| Compound | Symmetry | Case | Functional | Remark | Result | observed |
|---|---|---|---|---|---|---|
| titanium(II) selenide | P-6m2 | cell parameters taken from ZrSe | DFT-PBEsol | - | density of states within about 0.2 eV of the Fermi energy 0.307 states/eV per atom; ⟨v_F⟩ 1.902 10⁵ m/s; G_Hill 55.83 GPa; isotropic Young's modulus in the Voigt–Reuss–Hill (VRH) scheme 125.8 GPa; single-crystal elastic constant C11 113.3 GPa; single-crystal elastic constant C12 20.52 GPa | - |
| Sc3Se4 | Cmmm | - | DFT-r2SCAN | - | B_0 66 GPa | - |
| PtGe2 | Pnnm | - | linear response in r2SCAN | - | r2SCAN electron-phonon coupling strength 0.45 | - |
| half-Heusler lanthanum platinum bismuthide | - | - | r2SCAN+rVV10 | - | elastic stiffness C11 156 GPa; elastic stiffness C12 55.6 GPa; elastic stiffness C44 29.8 GPa | - |
| Sr6Y2Al4O15 | C2 | Dy on Y's site, in the growth that favours it most | r2SCAN with HSE06 band edges | - | charge-state 0 formation energy (E_F at the VB maximum) -0.07 eV | - |
| La2Hf2O7 glass | - | tungsten atom occupying a hafnium site, site-to-site average | DFT-HSE06 | this method failed its lab check; a learned potential made the glass | effective Hubbard correlation energy U of the defect in the +1 charge state 0.58 eV; effective Hubbard correlation energy U of the defect in the 0 charge state 0.55 eV | - |
| Sn4Ge2S3Te3 | Pm | Sb substituting for Te (next to 6 Sn), 1 in 6 | r2SCAN+SOC | - | substitutional energy 0.65 eV | - |
| copper indium ditelluride | I-42d | - | the relaxation of a second structure type (r2SCAN+rVV10) | - | DFT energy gap shift ΔE_g (initial phase → α-NaFeO2-type polymorph) -0.46 eV; ΔV/V_0 (original phase → α-NaFeO2 type) -18.0 % | - |
| fergusonite LaNbO4 | C2/c | - | HSEsol | - | cell volume per atom 13.4 Å3/atom | volume 13.95 Å³/atom (diffraction) |
| rock-salt PbSe | Fm-3m | - | DFT (LDA) | - | single-crystal elastic constant C33 151 GPa; single-crystal elastic constant C44 16.2 GPa; single-crystal elastic constant C66 16.2 GPa | C44 16 GPa (cubic) |
| half-Heusler ZrCoSb | - | - | vdW-DF-cx | - | B_0 149 GPa | bulk modulus 135 GPa |
| Zr2S | P63/mmc | - | PET-OMAD-S (machine-learned potential) | - | lowest q = 0 optical phonon frequency ν_opt (minus sign if imaginary) 65.52 cm⁻¹ | - |
| Na3AgIn2 | Fd-3m | - | DFT-r2SCAN | - | PDOS(E_F) of silver 4d orbitals per eV per atom of Ag 0.047; PDOS(E_F) of indium 5s orbitals per eV per atom of In 0.14; PDOS(E_F) of indium 5p orbitals per eV per atom of In 0.56 | - |
| EuEr2S4 | Pnma | - | DFT-r2SCAN | - | total magnetization excluding the 4f moments of erbium 0.00 μB per formula unit | - |
| K3NbSe4 | Pnma | hafnium atom occupying a niobium lattice site | r2SCAN+rVV10 with HSE06 band edges | further charges may be stable | E(0/-) - E_VBM 0.83 eV; E_CBM - E(0/-) 1.83 eV | - |
| barium tantalum gallium silicate | P321 | - | DFT-r2SCAN | - | Kurtz–Perry effective second-harmonic generation coefficient d_KP 0.76 pm/V; largest second-harmonic generation d coefficient for all-parallel polarisations 1.09 pm/V; nonlinear optical Miller delta δ_M 0.061 pm/V | - |
| delafossite YCuO2 | R-3m | self-trapped electron | DFT-r2SCAN | the carrier may be free | energy gain upon self-trapping 0.69 eV; level position below the CBM 1.98 eV; structural distortion energy ΔE_dist 1.29 eV | - |
| Mg5(BO3)3F | Pnma | antisite fluorine on the oxygen sublattice, Wyckoff position 8d at (0.01, 0.14, 0.81), chemical potential limit that minimizes the defect formation energy | r2SCAN with HSE06 band edges | - | midgap formation energy 1.04 eV | - |
| Rb2BaMo2O8 | R-3m | - | DFT-r2SCAN | has imaginary modes | high-frequency dielectric constant ε_∞ 2.93; refractive index n 1.71; birefringence 0.048; sub-bandgap reflectance 0.069; electronic polarizability volume 22.1 Å³ per formula unit; highest LO frequency of the IR-active modes 931 cm⁻¹ | - |
| CaAlO(BO3) | Ccc2 | evaluated at temperature T = 300 K | DFT-r2SCAN | - | size of cubic forces relative to harmonic forces in per cent for classical thermal motion 14; percentage of the inverse lifetime of heat-carrying phonons due to four-phonon collisions 13; coherence contribution to lattice thermal conductivity in percent 13 | - |
| dilithium tetraborate | I41cd | - | HSE06, Reuss's bound, as under hydrostatic pressure | - | B_0 38 GPa | - |
| La6RhZn5 | Immm | - | DFT-r2SCAN | - | B_0 55 GPa | - |
| Mn2FeNbO6 | R3 | evaluated at temperature T = 300 K | r2SCAN+U | - | a-axis phonon thermal conductivity κ_ph 5.2 W m⁻¹ K⁻¹; κ_L along b 5.2 W m⁻¹ K⁻¹; c-axis phonon thermal conductivity k_ph 4.9 W m⁻¹ K⁻¹ | - |
| SrTcPH | P4/nmm | - | DFT-r2SCAN | - | electronic density of states at the Fermi level N(E_F) 0.42 per eV per atom | - |
| Y3MgRu2 | P4/mmm | - | DFT-r2SCAN | - | interband ε_2 averaged over 800–2500 nm 28 | - |
| Zr3BC3 | P4/mmm | - | DFT-HSE06 | - | density of states within about 0.2 eV of the Fermi energy 0.165 states/eV per atom; G_Hill 148.2 GPa; isotropic Young's modulus in the Voigt–Reuss–Hill (VRH) scheme 361.8 GPa; single-crystal elastic constant C11 420.9 GPa; single-crystal elastic constant C12 132.4 GPa; single-crystal elastic constant C13 73.77 GPa | - |
| AgInO(SeO4) | C2/c | electron transport | r2SCAN+SOC | - | Seebeck coefficient α for a doping density of 1e+18/cm³ at 900 K -494 uV/K; Seebeck coefficient α for a doping density of 1e+19/cm³ at 900 K -306 uV/K; Seebeck coefficient α for a doping density of 1e+20/cm³ at 900 K -131 uV/K | - |
| Ba3Ga3N5 | P-1 | - | DFT-r2SCAN | - | B_0 93 GPa | - |
| Sc4Ir3Ga | P4/mmm | - | DFT-r2SCAN | - | colour parameter L* 73; redness (a*) 8; CIELAB b* 15; chroma (C*_ab) 17 | - |
| Hf2NiPtCu2Al2 | P-4m2 | - | DFT-r2SCAN | - | B_0 168 GPa | - |
| Cu(O2)F | C2221 | evaluated at temperature T = 300 K | r2SCAN+rVV10 | - | phonon thermal conductivity in the a direction inside one 100 nm grain 12 W m⁻¹ K⁻¹; b-axis lattice thermal conductivity of a single 100 nm grain 2.1 W m⁻¹ K⁻¹; lattice thermal conductivity along the c axis within a single 100 nm grain 6.3 W m⁻¹ K⁻¹ | - |
| PdCo3SiGe3 | Cm | - | DFT-r2SCAN | - | calculated band-gap energy 0.00 eV | - |